DFT results

At the r2SCAN+U level, WO(PO4) (space group C2/c) shows a principal component of the electric field gradient at the tungsten site of 7.39 ×10²¹ V/m², a tungsten electric field gradient (EFG) asymmetry parameter of 0.81, a principal component of the electric field gradient at the phosphorus site of 1.59 ×10²¹ V/m² and a phosphorus electric field gradient (EFG) asymmetry parameter of 0.99.
According to r2SCAN+rVV10, Cs2TiBr4Cl2 (space group C2/m) has an electron effective mass m* of 4.50 mₑ.
According to r2SCAN+rVV10, Rb2Zn5Sb4 (space group Cmcm) has a shear modulus of elasticity of 23.6 GPa, a Young's modulus of elasticity of 59.2 GPa, a Poisson's ratio (μ) of 0.25, a density of 5.68 g/cm³, a modulus of hydrostatic compression of 39.5 GPa and a universal anisotropy index A^U of 0.43.
At the r2SCAN level, Rh2Ga (space group Pnma) shows an average Bader charge of Rh of -0.33 e and an average Bader charge of Ga of 0.67 e.
At the r2SCAN level, K3Li2PbF9 (space group P-3m1) shows a DOS effective mass md* of the conduction band of 1.3 mₑ, a conduction band effective density of states Nc at room temperature of 3.5e+19 cm^-3, a valence-band hole effective mass of 5.1 mₑ, a mdh* of 10 mₑ, a valence-band effective DOS at room temperature of 8.3e+20 cm^-3 and a ΔE(VB1–VB2) of 0.00 eV.
At the r2SCAN+U level, Sr4NiRuO8 (space group Cmmm) shows a m(Ni) of 1.18 Bohr magnetons and a m(Ru) of 1.54 Bohr magnetons.
According to HSE06, Ge5Si5C2 (space group P3m1) has a computed gap between the highest occupied and lowest unoccupied levels of 0.000 eV.
At the r2SCAN with spin–orbit coupling level, electrons in the conduction band of Mo3Se4S2 (space group P3m1) (remark: The undoped crystal's own electrons and holes change the coefficient by 10 μV/K or more up to 10¹⁸ per cm³ at 600 K and up to 10¹⁹ at 900 K, and the second set's often at heavier doping and lower temperature too. Those values hang on the gap, and on giving electrons and holes the same relaxation time. r2SCAN usually makes a gap too narrow. HSE06 gives these bands a gap of 0.83 eV) shows a S (900 K, doping 1e+18 cm⁻³) of -133 uV/K, a S (900 K, doping 1e+19 cm⁻³) of -285 uV/K, a S (900 K, doping 1e+20 cm⁻³) of -197 uV/K and a S (900 K, doping 1e+21 cm⁻³) of -43 uV/K.
According to r2SCAN+rVV10 with HSE06 band edges, an orthorhombic barium disilicate (100)/tetragonal La2Pd2O5(111) stack has a valence band offset Ev(BaSi2O5) − Ev(La2Pd2O5) of -2.34 eV and a conduction band offset Ec(BaSi2O5) − Ec(La2Pd2O5) of 1.48 eV.
According to r2SCAN, BaSrAg2O4 (space group I4/mmm) has a shear modulus of elasticity of 51.8 GPa, a Young's modulus of elasticity of 132 GPa, a Poisson's ratio (μ) of 0.28, a density of 6.61 g/cm³, a modulus of hydrostatic compression of 92.1 GPa and a universal anisotropy index A^U of 1.1.
At the r2SCAN+rVV10 level, Ag2PbCl4 (space group C2/m) shows an electron m* (∥ b) of 0.54 mₑ, an electron effective mass at 2° from the c axis of 1.2 mₑ and an electron effective mass m* along a direction tilted 2° from the reciprocal axis a* of 1.2 mₑ.
At the r2SCAN level, ErPtSb (space group F-43m) (at 300 K) shows a phonon frequency below which 50% of the heat is carried of 56 cm-1 and a phonon frequency below which 90% of the heat is carried of 128 cm-1.
At the DD-RSH-CAM with spin-orbit coupling level, Cs2CuNbSe4 (space group Fddd) (on the r2SCAN+rVV10 structure) shows a computed electronic band gap of 3.37 eV.
According to r2SCAN+rVV10, Ba2OI2 (space group Ibam) has an energy above the hull (EAH) of 0.0 meV/atom, a cohesive energy of the solid of 4.55 eV/atom, a density of 5.10 g/cm³ and a DFT+SOC formation energy of -2.495 eV/atom.
At the r2SCAN level, Sr6GeO8 (space group Fm-3m) shows a formation energy per atom of -2.73 eV/atom.
At the r2SCAN level, LaAgZnAl (space group F-43m) shows a formation energy per atom of -0.31 eV/atom.
According to DD-r2SCANH with spin-orbit coupling, Zn4TeS3 (space group R3m) has a smallest vertical gap relative to the band gap Eg, both from DD-r2SCANH of 0.00 eV.
At the HSE06 level, half-Heusler LaPtBi shows a computed electronic band gap of 0.00 eV.
At the HSE06 with spin–orbit coupling level, electrons in the conduction band of Cu2BeSiTe4 (space group I-42m) shows a S (900 K, doping 1e+18 cm⁻³) of -303 uV/K, a S (900 K, doping 1e+19 cm⁻³) of -368 uV/K, a S (900 K, doping 1e+20 cm⁻³) of -202 uV/K and a S (900 K, doping 1e+21 cm⁻³) of -114 uV/K.
According to PBEsol, the NaBeP (100) surface (space group P4/nmm) (13.1 Å film) has a valence band maximum below the vacuum level of 3.69 eV.
At the PET-OMat-S (machine-learned potential) level, Sr4Sc4In3Ga (space group I4mm) (+2% uniaxial strain along [110]) (remark: without LO-TO splitting) shows a top zone-centre optical mode of 210 cm-1.
At the DD-r2SCANH with spin-orbit coupling level, K2NiF4-type Sr2TiO4 shows a computed electronic band gap of 4.31 eV. As measured, Sr2TiO4 (I4/mmm) has a band gap of 3.52 eV (powder, 295 K, diffuse reflectance).
At the PBE0 level, a complex of the hydrogen interstitial and gallium-site iron in β-Ga2O3 shows a complex binding energy for Fe_Ga^• + H_i^• ⇌ (Fe_Ga–H_i)^•• (positive if bound) of -0.31 eV, a complex binding energy for Fe_Ga^× + H_i^• ⇌ (Fe_Ga–H_i)^• (positive if bound) of 0.02 eV and a complex binding energy for Fe_Ga′ + H_i^• ⇌ (Fe_Ga–H_i)^× (positive if bound) of 0.70 eV.
According to r2SCAN, FePt6In (space group P4/mmm) has a ⟨V_Bader⟩(Fe) of 9.5 Å³, a ⟨V_Bader⟩(Pt) of 16.9 Å³ and a ⟨V_Bader⟩(In) of 12.8 Å³.